DFT results

Free carriers (electrons) in SbS$_2$ (#12) was studied in r2SCAN + SOC (remark: The undoped crystal's own electrons and holes change the coefficient by 10 μV/K or more up to 10¹⁸ per cm³ at 900 K, and the second set's often at heavier doping and lower temperature too. Those values hang on the gap, and on giving electrons and holes the same relaxation time. r2SCAN usually makes a gap too narrow. HSE06 gives these bands a gap of 1.34 eV), where its highest power factor over relaxation time (300 K) equals 12 ×10¹⁰ W/(m K² s), its highest power factor over relaxation time (600 K) equals 35 ×10¹⁰ W/(m K² s) and its highest power factor over relaxation time (900 K) equals 59 ×10¹⁰ W/(m K² s). Within DFT-r2SCAN, Au3GaSn2 (I4/mmm) is found to have a colour CIELAB (L*) of 93, a colour CIELAB (a*) of -1, a colour CIELAB (b*) of -1 and a colour CIELAB (C*) of 2. AgP$_3$S$_6$ (#13) was studied in r2SCAN+rVV10, where its distance to the next valence band equals 0.00 eV. Within DFT-r2SCAN, Si on Al's site next to Zr on Al's site in alpha-Al2O3 (R-3c) (remark: some electrons of Si_Al–Zr_Al(-3) may be the host's own; some electrons of Si_Al–Zr_Al(-4) may be the host's own) is found to have a transition level above valence band (-3/-4) of 7.02 eV. Within DFT-r2SCAN, Sr$_3$Ti$_2$ZrO$_9$ (#164) (+2.4% biaxial strain in the (0001) plane) is found to have a lowest optical phonon at the zone centre (negative if imaginary) of -105.9 cm⁻¹, a mean electronic relative permittivity of 5.108, a long-wavelength refractive index (mean over directions) of 2.260 and a birefringence (extraordinary less ordinary index) of -0.036. LaPtGe$_3$ (#10) was studied in DFT-r2SCAN, where its field gradient Vzz (La) equals 2.58 ×10²¹ V/m², its field gradient's asymmetry (La) equals 0.71, its quadrupole coupling size (La) equals 12.9 MHz and its highest NQR line (La) equals 2.61 MHz. B11 TiAg (#129) was studied in RPA@r2SCAN (remark: doubtful: it includes the strain energy of another functional's geometry), where its energy of formation equals -0.05 eV/atom. Measurements on it find a formation enthalpy of -0.01658 eV/atom (powder, direct synthesis calorimetry). K$_4$PdP$_2$S$_8$ (#2) was studied in r2SCAN+rVV10, where its elastic constant (C45) equals 0.8 GPa, its elastic constant (C46) equals 0.7 GPa and its elastic constant (C56) equals -2.6 GPa. dolomite-type BaTi(BO3)2 (R-3) was studied in r2SCAN + SOC, where its valence spin splitting equals 0.00 meV, its valence spin splitting coefficient α equals 0.00 eV Å, its conduction spin splitting equals 0.00 meV and its conduction spin splitting coefficient α equals 0.00 eV Å. Within r2SCAN+U and HSE06, melilite Sr$_2$CoGe$_2$O$_7$ is found to have a strongest infrared line of 703 cm-1, a strongest infrared line's intensity of 1486 km/mol, a total infrared intensity of 5990 km/mol and a highest polar longitudinal frequency of 863 cm-1. Within r2SCAN+D3(BJ), SeAsPO$_6$F$_2$ (#143) is found to have a volume of 13.4 Å³/atom. Within PBEsol+DMFT, MgNiIn (I4mm) is found to have a largest lasting moment of a d shell in the paramagnet of 0.050 μB, a largest instantaneous moment of a d shell of 0.898 μB and a mass enhancement of the quasiparticles of 1.185. Within r2SCAN+D3(BJ), C2HgN2 (I-42d) is found to have a calculated band gap of 4.93 eV. Within DFT-HSE06, TiCoP (#62) is found to have a calculated band gap of 0.00 eV. NbNi$_3$Pt$_4$ (#139) was studied in DFT-r2SCAN, where its field gradient Vzz (Nb) equals -4.29 ×10²¹ V/m², its field gradient's asymmetry (Nb) equals 0.07, its quadrupole coupling size (Nb) equals 33.2 MHz and its highest NQR line (Nb) equals 5.53 MHz. rhombohedral Ni$_3$C was studied in DFT-r2SCAN, where its states at the Fermi level equals 0.67 per eV per atom. Within DFT-r2SCAN, Mg2Na3S6U (C2/m) is found to have an energy above hull of 0.0 meV/atom, a cohesive energy of 4.13 eV/atom, a density of 3.66 g/cm³ and a formation energy with spin-orbit coupling of -1.648 eV/atom. Within MACE-MPA-0 (machine-learned potential), MgCdAl$_4$O$_8$ (#216) is found to have a bulk modulus of 175 GPa. Within r2SCAN+rVV10 shifted to the HSE06 gap, C$_{12}$H$_9$MnO$_3$S (#11) is found to have a refractive index at 589 nm (at 29° from a) of 1.86, a refractive index at 589 nm (at 22° from c) of 2.04 and a refractive index at 589 nm (along b) of 2.14. HfRh$_5$Si (#123) was studied in DFT-r2SCAN, where its resistivity times mean free path along worst axis equals 11.6 ×10⁻¹⁶ Ω m². BaNiIO$_6$ (#149) was studied in DFT-r2SCAN, where its sizes of spin moments (with spin-orbit coupling, Ni) equals 0.86 μB and its net spin moment (with spin-orbit coupling) equals 1.00 μB per formula unit. LaNiRuP$_2$ (#119) was studied in DFT-r2SCAN, where its shear modulus equals 42.6 GPa, its Young's modulus equals 114 GPa, its Poisson ratio equals 0.34, its density equals 7.00 g/cm³, its hydrostatic bulk modulus equals 117 GPa and its universal anisotropy index equals 0.68. SO$_2$F$_2$ (#42) was studied in diffusion Monte Carlo on cohesion (with LDA's fixed nodes), where its cohesive energy by diffusion Monte Carlo equals 3.65 eV per atom. Within r2SCAN and r2SCAN+rVV10, SnTeSe$_4$ (#12) is found to have a highest polar longitudinal frequency of 248 cm-1.